Computed values

| formula | space group | system | method | remark | result | measured |
|---|---|---|---|---|---|---|
| MgTi2O4 | P41212 | - | r²SCAN | - | max. atomic moment 0.66 μ_B; saturation magnetization 0.00 T; energy gain of the FM state over the most stable alternative spin configuration -9.5 meV per magnetic atom | - |
| HfZrO₂Se₂ | No. 99 | - | r²SCAN with independent particles and HSE06's gap, at long wavelengths | - | long-wavelength birefringence in the independent-particle approximation 0.377; zero-frequency IPA refractive index n(0) 2.71 | - |
| LiFeGe2O6 | C2/c | - | r²SCAN+U | - | density ρ 4.63 g/cm^3; formation energy with respect to competing phases 12 meV/atom | - |
| NaFeMoO₅ | No. 15 | double counting: following, kelvin: 600 | PBEsol+DMFT at 600 K | - | proportion of states on the magnetic ions at the poorer edge of the DMFT band gap, defined as 0 if the gap is absent or set by a broad band 2 % | - |
| Ti₃As₂S₆ | No. 166 | - | r²SCAN+rVV10 | - | formation energy with respect to competing phases 7 meV/atom | - |
| dichromium pentoxide | No. 59 | - | r²SCAN+rVV10 | - | net spin moment 0.00 μB/atom | - |
| thallium(III) oxide | No. 4 | - | r²SCAN | - | mean atomic volume 14.5 A^3/atom | Tl2O3 (Ia-3): volume 14.62 Å³/atom (diffraction) |
| Ge₃Sn | No. 115 | - | revPBE | doubtful | electronic DOS in a window of about ±0.2 eV centered on the Fermi energy 0.064 states/eV per atom | - |
| Cs₂LiBiO₄ | No. 11 | - | r²SCAN | - | density ρ 5.10 g/cm^3; formation energy with respect to competing phases 35 meV/atom; E_coh 3.52 eV atom⁻¹ | - |
| YZrNi2Ge4 | Immm | - | r²SCAN | - | formation energy from the elements -0.69 eV atom⁻¹ | - |
| LaCo₂B₂ | No. 139 | +2% uniaxial deformation along [001] | CHGNet 0.3.0 (machine-learned potential) | - | mean atomic volume 13.1 A^3/atom | - |
| NbMo₂O₈ | No. 8 | - | r²SCAN+U | - | computed smallest direct band-gap energy Eg,dir 1.37 eV | - |
| β-boron oxide | - | - | r²SCAN | - | density ρ 3.10 g/cm^3; formation energy with respect to competing phases 24 meV/atom; E_coh 6.66 eV atom⁻¹ | density 3.11 g/cm³ (B2O3-II); B2O3 (phase not stated): cohesive energy 748.81 kcal/mol (single crystal, 0 K) |
| Pt2Si | I4/mmm | +1.5% biaxial strain in the (001) plane | PET-MAD-S 1.6 (machine-learned potential) | - | mean atomic volume 15.6 A^3/atom | unstrained Pt2Si (I4/mmm): volume 15.49 Å³/atom (diffraction) |
| bismuth chloride | No. 63 | - | r²SCAN+rVV10 | - | density ρ 5.24 g/cm^3; E_coh 2.85 eV atom⁻¹ | BiCl3 (Pna21): density 4.75 g/cm³ (given as specific gravity); BiCl3 (phase not stated): cohesive energy 2.47 eV per atom (heats of formation) |
| Heusler CuAuZn₂ | - | - | r²SCAN | - | formation energy from the elements -0.16 eV atom⁻¹ | - |
| theta-alumina | - | +1.6% biaxial strain in (001), no Poisson relaxation | LDA | - | reciprocal of the direction-averaged inverse hole effective mass 4.516 m0 | - |
| BaPt₂Sb₂ | No. 12 | - | r²SCAN | - | mean atomic volume 24.4 A^3/atom | - |
| La₁₀Pb₃I₄ | No. 157 | - | r²SCAN | - | density ρ 7.44 g/cm^3; formation energy with respect to competing phases 40 meV/atom; E_coh 4.02 eV atom⁻¹; density of states at the Fermi energy 0.60 per eV per atom | - |
| RbN3 | P4/mmm | - | PET-MAD-S 1.6+D3(BJ) (machine-learned potential) | - | mean atomic volume 19.1 A^3/atom | - |
| CuGaO2 | R-3m | on the lattice of CuAlO2 | WC | doubtful | reciprocal of the direction-averaged inverse hole effective mass 0.828 m0 | - |
| NiAs-type MoN | P63/mmc | - | GGA-PBE | - | unit-cell edge length a 2.858 Å; unit-cell edge length c 5.678 Å; density ρ 9.089 g/cm^3; mean nearest-neighbour (NN) spacing 2.177 Å; minimum first-shell coordination distance d_min of Mo 2.177 Å; longest Mo bond length in the first coordination shell 2.177 Å | MoN (hexagonal): density 9.18 g/cm³ (theoretical density) |
| SrPdZn | Pnma | - | GGA-PBE | - | computed VBM–CBM gap 0.00 eV | - |
| ZnCo2F6 | P42/mnm | - | r²SCAN+U | - | computed VBM–CBM gap 3.90 eV | - |